Simulation summary

CZTSe in I-42m | DFT-HSE06 | calculated E_g 0.61 eV [observed: Cu2ZnSnSe4 (tetragonal (kesterite or stannite), I-4): band gap 0.95 eV (300 K, spectroscopic ellipsometry)]
Zn2In2O5 in R3m | DFT-HSE06 | calculated E_g 2.47 eV [observed: Zn2In2O5 (phase not stated): band gap 2.9 eV (3.6e+20 carriers per cm³)]
Sr3V2O8 in C2 | TASK | calculated E_g 4.49 eV [observed: Sr3V2O8 (R-3m): band gap 3.45 eV (powder, 295 K, UV-visible diffuse reflectance)]
Ru2TiGe in Fm-3m | DFT-HSE06 | calculated E_g 0.67 eV
CaLaIrPt in Amm2 | vdW-DF-cx | calculated E_g 0.00 eV
Ca2AgSn in P4/mmm | r2SCAN+SOC | calculated E_g 0.00 eV
ordered SrGe0.75Si0.25 in Pmm2 | DFT-HSE06 | calculated E_g 0.00 eV
Ba4SnSiSe8 in Pm, lattice parameters set to Ba4SnSiS8 values | HISS | calculated E_g 2.66 eV
inverse spinel magnesium ferrite in Imma, after r2SCAN+U structural relaxation | G0W0 from r2SCAN+U with spin-orbit coupling | calculated E_g 3.08 eV
Ba2AgUS5 in Cmc21 | DFT-HSE06 | calculated E_g 1.43 eV
PbCdTeO6 in P312 | r2SCANh | calculated E_g 2.09 eV
HfNbC2 in Pmmn | DFT (LDA) | calculated E_g 0.00 eV
AgP3Se6 in C2 | DFT-HSE06 | calculated E_g 1.43 eV
VMo7F48 in Immm | HSE06+D3 | calculated E_g 1.21 eV
KCuIn2Se4 in I-42m | DFT (LDA) | calculated E_g 0.00 eV
Cs4CdZnGe2 in C2/m | DFT-PBEsol | calculated E_g 0.29 eV
Hf2TiSe6 in P-3m1, lattice parameters set to Hf2TiS6 values | HSE06+D3(BJ) | calculated E_g 0.00 eV
Sc2LuAlO6 in R-3 | DD-r2SCANH | calculated E_g 7.38 eV
Ti3CoIr2Al6 in Cmmm, at 20 GPa | OFR2 | calculated E_g 0.00 eV
SrTaO3 in Imma | DFT-r2SCAN | calculated E_g 0.00 eV
C6H15N3O9 in P21 | r2SCAN+rVV10 | calculated E_g 3.95 eV
Ag2SnSeTe2 in Cmc21 | mBEEF (remark: doubtful: the gap is so narrow that the bands may be crossed or inverted) | calculated E_g 0.14 eV
ZrAgAl, (001) thin film, thickness: approx. 11 Å, indexing: ordered cell, substitution: Au for outermost Ag | DFT-HSE06 | calculated E_g 0.00 eV
LiZn6IO4F12 in Pmmm | DD-r2SCANH with spin-orbit coupling | calculated E_g 5.11 eV
breithauptite (nickel antimonide) in P63/mmc | r2SCAN+rVV10 | calculated E_g 0.00 eV
Pd4InGaAl4 in C2/m, -1% uniaxial strain along [001] | DFT-HSE06 | calculated E_g 0.00 eV
In4Sn3PbTe4 in Pm | HISS | calculated E_g 0.32 eV
CeCdI6 in P-31m | DFT-HSE06 | calculated E_g 1.63 eV
RbK2ScCl6 in R-3, uniaxial [11-20] strain of +1.5% | DFT-r2SCAN | calculated E_g 4.63 eV
SrB2Se4 in Cccm, lattice parameters set to SrB2S4 values | DFT (LDA) | calculated E_g 1.32 eV
Ga4AlPN6 in R3 | DD-RSH-CAM | calculated E_g 2.67 eV
Y4GaTeS2 in P2/m | DFT-r2SCAN | calculated E_g 0.00 eV